First-principles data

We ran r2SCAN+rVV10 on VP (vanadium phosphide) (Cmcm, orthorhombic) and found that its volume is 12.5 Å³ per atom. Experimentally, VP (P63/mmc) has a volume of 13.62 Å³/atom (diffraction).
When TaPtZn2 (P4mm, tetragonal) is calculated with r2SCAN, the volume is 15.0 Å³ per atom.
We ran r2SCAN on FePSe (Pmn2_1, orthorhombic) and found that its volume is 14.9 Å³ per atom.
When InB3NP3 (Pm, monoclinic) is calculated with LDA, the volume is 12.8 Å³ per atom.
We ran r2SCAN+rVV10 on Y4BS3 (R-3m, rhombohedral) and found that its volume is 20.7 Å³ per atom.
We ran r2SCAN+rVV10 on Li2HgTe2 (I-42d, tetragonal) and found that its volume is 28.4 Å³ per atom.
When CdPo (cadmium polonide) (F-43m, cubic) is calculated with r2SCAN+rVV10, the volume is 37.7 Å³ per atom. As measured, it has a volume of 37.01 Å³/atom (diffraction).
When BaAuZnGe2 (I-4m2, tetragonal) is calculated with r2SCAN, the volume is 22.1 Å³ per atom.
When Li2YBiTe4 (P2/m, monoclinic) is calculated with r2SCAN, the volume is 29.5 Å³ per atom.
We ran SOGGA on Sb6TeSe3 (Pm, monoclinic) (+2.4% (100) biaxial strain) and found that its volume is 28.2 Å³ per atom.
When CoAsO4 (C2/m, monoclinic) is calculated with r2SCAN+rVV10, the volume is 10.2 Å³ per atom.
When YAlO3 (Imma) is calculated with r2SCAN, the volume is 10.1 Å³ per atom. In the lab, YAlO3 (P63/mmc) shows a volume of 12.34 Å³/atom (diffraction).
When C16H12N4S2 (P-1, triclinic) is calculated with r2SCAN+rVV10, the volume is 10.4 Å³ per atom.
We ran PET-MAD-S 1.6+D3(BJ) (machine-learned potential) on GeC (germanium carbide) (P3m1, trigonal) (under 6 GPa) and found that its volume is 11.5 Å³ per atom.
We ran HSE06 on chalcopyrite AgFeSe2 and found that its volume is 24.6 Å³ per atom.
When Ti5RhZn4 (P4/mmm, tetragonal) is calculated with r2SCAN, the volume is 15.1 Å³ per atom.
We ran r2SCAN on Eu2MgNbO6 (P2_1/c, monoclinic) and found that its volume is 12.3 Å³ per atom.
We ran PBEsol on Co6Zn2C (P4/mmm, tetragonal) and found that its volume is 10.4 Å³ per atom.
When Ba3V4O13 (C2/c, monoclinic) is calculated with r2SCAN+D3, the volume is 16.6 Å³ per atom. Measurements on Ba3V4O13 (C2/c) find a volume of 16.68 Å³/atom (diffraction).
When Cs6H5Br (C2/m) is calculated with r2SCAN+rVV10, the volume is 34.3 Å³ per atom.
When KCaMoF6 (P-31c, trigonal) is calculated with r2SCAN+U, the volume is 17.6 Å³ per atom.
When BaZnBe2(BO3)2F2 (P-3) is calculated with r2SCAN, the volume is 10.1 Å³ per atom.
When RbCuCoO2 (P2_1, monoclinic) is calculated with r2SCAN+U, the volume is 19.1 Å³ per atom.
We ran HSE06 on Pb4ZnTe5 (C2/m, monoclinic) and found that its volume is 32.7 Å³ per atom.
When CsZnInF6 (P312, trigonal) is calculated with SevenNet-l3i5 (machine-learned potential), the volume is 20.0 Å³ per atom.
When NbTe2 (niobium ditelluride) (P6_3/mmc, hexagonal) is calculated with r2SCAN+rVV10, the volume is 27.8 Å³ per atom. As measured, NbTe2 (C2/m) has a volume of 26.20 Å³/atom (diffraction).
We ran r2SCAN+rVV10 on Mn2VS4 (Pnma, orthorhombic) and found that its volume is 19.3 Å³ per atom.
We ran HISS on Cd5SnS5Te (P3m1) and found that its volume is 22.2 Å³ per atom.
When MnFe2Co2 (Fmm2) is calculated with PBEsol, the volume is 10.9 Å³ per atom.
When Nb2C (diniobium carbide) (P-3m1, trigonal) is calculated with r2SCAN+D3(BJ)-ATM, the volume is 14.0 Å³ per atom.
We ran r2SCAN on a random solid solution of AlGaP (Al content 10.8%) (F-43m, cubic) and found that its volume is 20.3 Å³ per atom.
We ran PBEsol on MoRu4Al3 (Cmmm, orthorhombic) (ordered, space group Cmmm, 33% unlike pairs) (remark: doubtful: it relaxed to a cell whose proportions differ from the given one's by over 8%) and found that its volume is 13.5 Å³ per atom.